Simulation summary

KLiP2O6 (space group P21/c) | r2SCAN+rVV10 | D_calc 2.51 g/cm3 | decomposition energy ΔEd (compound minus competing phases) 8 meV atom⁻¹ | crystal binding energy relative to isolated atoms 5.16 eV per atom
K2SbAsSe4 (space group C2, No. 5) | r2SCAN+rVV10 | D_calc 3.88 g/cm3 | decomposition energy ΔEd (compound minus competing phases) 21 meV atom⁻¹ | crystal binding energy relative to isolated atoms 3.06 eV per atom
Na2CdGeO4 (space group I-42m, No. 121) | r²SCAN | D_calc 4.27 g/cm3 | decomposition energy ΔEd (compound minus competing phases) 36 meV atom⁻¹ | crystal binding energy relative to isolated atoms 4.05 eV per atom
Rb2NaVO4 (space group P2_1/m, No. 11) | r²SCAN | D_calc 3.65 g/cm3 | decomposition energy ΔEd (compound minus competing phases) -26 meV atom⁻¹ | crystal binding energy relative to isolated atoms 4.70 eV per atom
GdMgPd (space group P-62m, No. 189) | GGA-PBE | D_calc 7.12 g/cm3 | decomposition energy ΔEd (compound minus competing phases) -23 meV atom⁻¹ | crystal binding energy relative to isolated atoms 3.64 eV per atom | total DOS at the Fermi energy 1.00 per eV per atom
Ra2CaI6 (space group P-62m, No. 189) | r2SCAN+rVV10 | D_calc 5.77 g/cm3 | decomposition energy ΔEd (compound minus competing phases) 36 meV atom⁻¹ | crystal binding energy relative to isolated atoms 3.54 eV per atom
BaCd2P2 (space group P-3m1, No. 164) | GGA-PBEsol | D_calc 5.689 g/cm3 | mean distance to the closest neighbouring atom 2.756 Å | a 4.375 Å | lattice parameter c 7.470 Å | mean distance d_avg of the 6 nearest atoms from the Ba site 3.207 Å; vs experiment: a = 4.402 Å (powder, Guinier X-ray diffraction)
orthorhombic LuFeO3 (space group Pnma, No. 62) | r²SCAN | D_calc 8.51 g/cm3 | decomposition energy ΔEd (compound minus competing phases) -3 meV atom⁻¹ | crystal binding energy relative to isolated atoms 6.28 eV per atom; vs experiment: density 8.46 g/cm³ (single crystal, X-ray density, X-ray diffraction)
chalcopyrite CdGeP2 | r2SCAN+D4 | D_calc 4.62 g/cm3 | decomposition energy ΔEd (compound minus competing phases) -22 meV atom⁻¹; vs experiment: density 4.48 g/cm³ (chalcopyrite)
CaCdMn2O6 (space group Pmn2_1, No. 31) | r²SCAN | D_calc 5.82 g/cm3 | decomposition energy ΔEd (compound minus competing phases) 52 meV atom⁻¹ | crystal binding energy relative to isolated atoms 4.82 eV per atom
cubic antiperovskite Ca3PbN | GGA-PBE | D_calc 4.72 g/cm3 | decomposition energy ΔEd (compound minus competing phases) -92 meV atom⁻¹ | crystal binding energy relative to isolated atoms 3.54 eV per atom | total DOS at the Fermi energy 0.86 per eV per atom
CsNa2AuO2 (space group Pnnm, No. 58) | r²SCAN | D_calc 5.66 g/cm3 | decomposition energy ΔEd (compound minus competing phases) -2 meV atom⁻¹ | crystal binding energy relative to isolated atoms 3.17 eV per atom
Ba9Pd (space group P2_1/m, No. 11) | r²SCAN | D_calc 3.69 g/cm3 | crystal binding energy relative to isolated atoms 2.36 eV per atom | total DOS at the Fermi energy 0.83 per eV per atom
Li2MgIn2 (space group P4/mbm, No. 127) | r²SCAN | D_calc 4.25 g/cm3 | decomposition energy ΔEd (compound minus competing phases) 79 meV atom⁻¹ | crystal binding energy relative to isolated atoms 2.16 eV per atom | total DOS at the Fermi energy 0.27 per eV per atom
Ac2MgSnO6 (space group P2_1/c, No. 14) | r²SCAN | D_calc 8.52 g/cm3 | decomposition energy ΔEd (compound minus competing phases) -59 meV atom⁻¹ | crystal binding energy relative to isolated atoms 5.98 eV per atom
MgIn(CN2)N (space group R3m, No. 160) | r²SCAN | D_calc 4.59 g/cm3 | crystal binding energy relative to isolated atoms 4.75 eV per atom
Ti3Pt3Al2 (space group P6_3/mcm, No. 193) | GGA-PBE | D_calc 10.11 g/cm3 | decomposition energy ΔEd (compound minus competing phases) 42 meV atom⁻¹ | crystal binding energy relative to isolated atoms 5.79 eV per atom | total DOS at the Fermi energy 0.56 per eV per atom
RbFeSBr2 (space group Cmcm, No. 63) | r2SCAN+rVV10 | D_calc 3.66 g/cm3 | decomposition energy ΔEd (compound minus competing phases) 44 meV atom⁻¹ | crystal binding energy relative to isolated atoms 3.51 eV per atom
NpPdSn (space group P-62m, No. 189) | GGA-PBE | D_calc 11.32 g/cm3 | decomposition energy ΔEd (compound minus competing phases) 79 meV atom⁻¹ | crystal binding energy relative to isolated atoms 4.36 eV per atom | total DOS at the Fermi energy 1.05 per eV per atom
CaO2 (space group P212121) | r²SCAN | D_calc 3.23 g/cm3 | decomposition energy ΔEd (compound minus competing phases) 7 meV atom⁻¹ | crystal binding energy relative to isolated atoms 4.74 eV per atom; vs experiment: CaO2 (I4/mmm): density 3.23 g/cm³
WCoSi (space group Pnma, No. 62) | r2SCAN+rVV10 | D_calc 12.22 g/cm3 | decomposition energy ΔEd (compound minus competing phases) 61 meV atom⁻¹ | crystal binding energy relative to isolated atoms 6.38 eV per atom | total DOS at the Fermi energy 0.47 per eV per atom
YPoCl (space group Pmmn, No. 59) | r2SCAN+rVV10 | D_calc 5.36 g/cm3 | decomposition energy ΔEd (compound minus competing phases) 53 meV atom⁻¹ | crystal binding energy relative to isolated atoms 4.60 eV per atom
Y2Th2SbAs3 (space group R-3m, No. 166) | r²SCAN | D_calc 7.55 g/cm3 | decomposition energy ΔEd (compound minus competing phases) 15 meV atom⁻¹ | crystal binding energy relative to isolated atoms 5.51 eV per atom | total DOS at the Fermi energy 0.35 per eV per atom
Cs2AgHgCl6 (space group I4/mmm, No. 139) | r2SCAN+rVV10 | D_calc 4.51 g/cm3 | decomposition energy ΔEd (compound minus competing phases) 9 meV atom⁻¹ | crystal binding energy relative to isolated atoms 2.78 eV per atom
Na2MgGeS4 (space group I-4, No. 82) | r²SCAN | D_calc 2.37 g/cm3 | decomposition energy ΔEd (compound minus competing phases) 19 meV atom⁻¹ | crystal binding energy relative to isolated atoms 3.60 eV per atom
Sc2Si (space group Fm-3m, No. 225) | GGA-PBE | D_calc 2.97 g/cm3 | decomposition energy ΔEd (compound minus competing phases) 172 meV atom⁻¹ | crystal binding energy relative to isolated atoms 4.78 eV per atom | total DOS at the Fermi energy 0.90 per eV per atom
LiCoAs (space group P4/nmm, No. 129) | r²SCAN | D_calc 5.44 g/cm3 | decomposition energy ΔEd (compound minus competing phases) -9 meV atom⁻¹ | total DOS at the Fermi energy 0.54 per eV per atom
TlMgPS4 (space group I-4) | r2SCAN+rVV10 | D_calc 3.78 g/cm3 | decomposition energy ΔEd (compound minus competing phases) 66 meV atom⁻¹ | crystal binding energy relative to isolated atoms 3.59 eV per atom
LaCd3InSe5 (space group P3m1, No. 156) | r²SCAN | D_calc 5.43 g/cm3 | decomposition energy ΔEd (compound minus competing phases) 66 meV atom⁻¹ | crystal binding energy relative to isolated atoms 3.27 eV per atom
CaMg2Sb2 (space group P-3m1, No. 164) | rev-vdW-DF2 | D_calc 3.91 g/cm3 | decomposition energy ΔEd (compound minus competing phases) -92 meV atom⁻¹; vs experiment: density 3.95 g/cm³ (Al2CaSi2 type, direct density measurement)
perovskite BaZrS3 (space group Pnma) | r2SCAN+rVV10 | D_calc 4.34 g/cm3 | decomposition energy ΔEd (compound minus competing phases) -32 meV atom⁻¹ | crystal binding energy relative to isolated atoms 5.65 eV per atom
GdPtGe (space group Pnma, No. 62) | r²SCAN | D_calc 11.89 g/cm3 | crystal binding energy relative to isolated atoms 5.70 eV per atom | total DOS at the Fermi energy 0.44 per eV per atom